HSE06 predicts that MgCdPd3Si (space group R3m) has an E_form of -0.73 eV per atom.

LDA predicts that V2Rh (space group Fd-3m, No. 227) has a D(E) averaged from about 0.2 eV below to about 0.2 eV above E_F of 0.506 states/eV per atom.

r2SCAN+rVV10 predicts that BaYCuSe3 (space group Cmcm) has an electron band mass of 0.58 m0.

r2SCAN gives CaCoC (space group P21/c, No. 14) an average interband ε₂ between 800 and 2500 nm of 24.

r2SCAN predicts that Sc4Cu3Zn (space group Pmmm, No. 47) has a λ_dip (reflectance) of 480 nm and a R at the reflectance dip of 34 %.

r2SCAN+rVV10 gives Li2AgPbCl6 (space group C2/c, No. 15) a first-neighbor distance r(Li–Cl) of 2.31 Å, a first-neighbor distance r(Ag–Cl) of 2.43 Å and a first-neighbor distance r(Pb–Cl) of 2.97 Å.

r2SCAN predicts that Y2RhAu3Ga4 (space group P-4m2, No. 115) has an imaginary part of the interband dielectric function at 0.5 eV of 72, an imaginary part of the interband dielectric function at 0.75 eV of 37, an imaginary part of the interband dielectric function at 1 eV of 30, an imaginary part of the interband dielectric function at 1.25 eV of 23, an imaginary part of the interband dielectric function at 1.5 eV of 20 and an imaginary part of the interband dielectric function at 2 eV of 15.

r2SCAN + SOC gives hole carriers in Sn2P2S6 (tin hexathiohypodiphosphate) (space group R-3, No. 148) a maximum S²σ/τ at room temperature of 21 ×10¹⁰ W/(m K² s), a maximum S²σ/τ at 600 K of 42 ×10¹⁰ W/(m K² s) and a maximum S²σ/τ at 900 K of 58 ×10¹⁰ W/(m K² s).

r2SCAN+rVV10 gives Sr2Bi2Te5 (space group P-3m1, No. 164) a density of states effective mass for electrons of 0.27 m0, an effective density of states in the conduction band at room temperature of 3.5e+18 cm⁻³, a gap to the next-higher conduction band of 0.15 eV, an effective mass of holes of 0.75 m0, a hole density-of-states effective mass of 0.89 m0 and a N_V (300 K) of 2.1e+19 cm⁻³.

HSE06 + SOC predicts that holes in Mg2HgZn2Se5 (space group I-4m2) has a maximum S²σ/τ at room temperature of 7.4 ×10¹⁰ W/(m K² s), a maximum S²σ/τ at 600 K of 19 ×10¹⁰ W/(m K² s) and a maximum S²σ/τ at 900 K of 30 ×10¹⁰ W/(m K² s).

r2SCAN+rVV10 shifted to the HSE06 gap gives K3Y3SnS8 (space group R-3m, No. 166) a calculated absorption onset relative to the band gap of 0.16 eV, an optical absorption edge at 10 μm⁻¹ (direct transitions only) of 3.41 eV, a direct absorption coefficient at 589 nm of 1.5 per μm and a theoretical maximum power conversion efficiency of a 0.5 μm thick solar cell from direct absorption of 21.9 %.

r2SCAN+rVV10 with HSE06 band edges gives CaFe2O4-type SrY2O4(100) deposited on rhombohedral RbDyS2(0001) (remark: 4f levels left out) a ΔE_v (SrY2O4 relative to RbDyS2) of -1.12 eV and a ΔE_c (SrY2O4 relative to RbDyS2) of 1.04 eV.

r2SCAN predicts that SrP5 (space group P21, No. 4) has an energy offset between the first and second valence bands of 0.01 eV.

r2SCAN with HSE06 band edges predicts that a scandium interstitial in Sc6WO12 (space group R-3, No. 148) (remark: further charges may be stable) has an ε(2+/3+) − E_v of 3.59 eV and an ε(1+/2+) − E_v of 3.81 eV.

r2SCAN gives YFePdSi2 (space group I-4m2, No. 119) a Si 3p orbital occupancy per atom of 3.1 and an occupied Si 3p band centre relative to E_F of -3.52 eV.

r2SCAN + SOC gives Na2Sn(OH)6 (disodium tin hexahydroxide) (space group R-3, No. 148) an E_g (r2SCAN+SOC) of 4.25 eV.

r2SCAN+U gives MgFeGe2O6 (space group P21/c) a first-neighbor distance r(Ge–O) of 1.71 Å, a first-neighbor distance r(Mg–O) of 2.00 Å and a first-neighbor distance r(Fe–O) of 2.03 Å.

r2SCAN gives the (001) surface plane of La2Co3NiP4 (space group P-4m2, No. 115) (terminated by a half layer of P, with La beneath) a WF of 3.85 eV.

r2SCAN predicts that a missing nitrogen atom in non-crystalline Si2N2O (site-to-site average) (remark: the same calculation in HSE06 failed its lab check in oxides; a learned potential made the glass) has an ε(0/1+) − E_v of 1.96 eV, an ε(1-/0) − E_v of 2.46 eV and an ε(1-/1+) − E_v of 2.21 eV.

r2SCAN gives ScNbN2 (space group P63/mmc, No. 194) a shear elastic modulus of 203 GPa, an elastic modulus (E) of 491 GPa, a Poisson's ratio (μ) of 0.21, a volumetric mass density of 6.38 g/cm3, a bulk modulus of 279 GPa and an A^U of 0.01.

r2SCAN+U+rVV10 shifted to the HSE06 gap gives Tl2Mn2Br7 (space group P-1, No. 2) a refractive index n for 589 nm light polarised nearly normal to the b–c plane of 1.89, a refractive index at 589 nm at 31° to the c axis of 2.13 and an index of refraction at 23° to the b-axis for a wavelength of 589 nm of 3.01.

r2SCAN gives Ba2LaTeO6 (space group I4/m) a total spin magnetization with SOC of 0.74 μB per formula unit.

r2SCAN+rVV10 with HSE06 band edges predicts that cubic ZrIr3(111) on top of orthorhombic PtF4(010), lattice match 2 (remark: this method failed a lab check: a barrier's change between two metals on one substrate) has an electron injection barrier of 0.539 eV and a hole injection barrier of 2.76 eV.

rSCAN gives Mn2CoGe (space group F-43m) (-1% biaxial strain in the (001) plane) (remark: doubtful: the run may have ended in a false, metastable or unconverged electronic or spin state) a net magnetization of 2.22 μB per atom. Experimentally, unstrained Mn2CoGe (F-43m) has a saturation moment per atom of 0.7475 μB (polycrystal, 5 K, SQUID).

r2SCAN gives ZrTiAuIn (space group P4mm, No. 99) a Zr local moment of -0.07 μ_B and a Ti local moment of 0.77 μ_B.

r2SCAN gives Eu3Pd2Sn2 (space group Pbcm, No. 57) a N(E_F) including spin-orbit coupling of 1.18 per eV per atom.

PET-MAD-S 1.6 (machine-learned potential) predicts that Li2CdSnBr6 (space group R3, No. 146) has a polycrystalline shear modulus in the Voigt-Reuss-Hill approximation of 9.98 GPa, a Young's modulus (Voigt–Reuss–Hill average) of 26.31 GPa, a C11 of 38.04 GPa, a C12 of 18.20 GPa, a C13 of 16.80 GPa and a C33 of 37.50 GPa.

r2SCAN gives CsBiF6 (caesium hexafluorobismuthate) (space group R-3, No. 148) a volumetric mass density of 5.03 g/cm3 and a signed distance to the hull of all other phases (positive above) of -128 meV/atom.

r2SCAN predicts that Rb2PbCuF6 (space group I4/m, No. 87) has a calculated band-gap energy of 1.18 eV.

SCAN+rVV10 predicts that the neutral krypton interstitial in H4CoO2Br2 (space group C2/m, No. 12) (27-atom supercell, referenced to the pure elements) (remark: doubtful: it includes the strain energy of another functional's geometry) has a formation energy of 1.49 eV.

r2SCAN gives CrN (chromium(III) nitride) (space group P63/mmc, No. 194) (at T = 600 K) a κ_lat of 33 W m⁻¹ K⁻¹, a lattice thermal conductivity κ_l in the absence of isotopic disorder of 33 W m⁻¹ K⁻¹, a lattice thermal conductivity including grain-boundary scattering (100 nm grains) of 18 W m⁻¹ K⁻¹, a lattice thermal diffusivity of 7.7 mm²/s, a volumetric specific heat at constant volume of 4.27 MJ/(m³ K) and an anharmonic phonon linewidth as a percentage of phonon frequency (weighted by heat capacity) of 1.3.

r2SCAN+U predicts that NiPtGeO5 (space group P-1, No. 2) has a volumetric mass density of 8.40 g/cm3 and a signed distance to the hull of all other phases (positive above) of 79 meV/atom.